formula  space group  case  method  remark  top zone-centre optical mode [1/cm]  experiment
1T-VSe₂  -  +1.5% shear strain between [1-100] and [11-20]  DFT-LDA  doubtful; without LO-TO splitting  364  -
Nb₆C₃N  R3  -  DFT (PBEsol)  without LO-TO splitting  664  -
Ga3BP3Sb  Amm2  -  HSE06 hybrid DFT  without LO-TO splitting  534  -
alpha-Li₂IrO₃  -  -  revPBE  without LO-TO splitting  637  highest zone-centre phonon 640 cm⁻¹ (powder, micro-Raman)
Ag₂HgPbS₂Te₂  Fmm2  -  PET-OMAD-S (machine-learned potential)  without LO-TO splitting  250  -
Tl2SnZn2Te4  C2/m  on the lattice of Cs2SnZn2Te4  PET-MAD-S 1.6 (machine-learned potential)  without LO-TO splitting  171  -
Ca₂VO₄  I4/mmm  -  DFT (PBEsol)  without LO-TO splitting  669  -
Ca₂MnTiO₆  I4/m  -  r2SCAN+U  has imaginary modes; without LO-TO splitting  829  -
Bi2MnS4  Fd-3m  -  r2SCAN+rVV10  without LO-TO splitting  308  -
Ca₂ZnP₂  P6₃/mmc  -  r2SCAN meta-GGA  has imaginary modes; without LO-TO splitting  328  -
Sr₂RhO₄  I4/mmm  -  r2SCAN meta-GGA  has imaginary modes; without LO-TO splitting  625  -
MgF2  I41/amd  -  r2SCAN meta-GGA  without LO-TO splitting  531  MgF2 (rutile, P42/mnm): highest zone-centre phonon 511.2 cm⁻¹ (single crystal, 300 K, Raman spectroscopy)
V₃GaC₂  P6₃/mmc  -  r2SCAN meta-GGA  without LO-TO splitting  701  -
Cd2Zn4Se3Te3  P3m1  -  DFT (PBEsol)  without LO-TO splitting  222  -
ZrRhPdPt  Pmmm  -  DFT (PBEsol)  without LO-TO splitting  209  -
ZrNbGe2O8  Immm  at 5 GPa  HSE06 hybrid DFT  without LO-TO splitting  837  -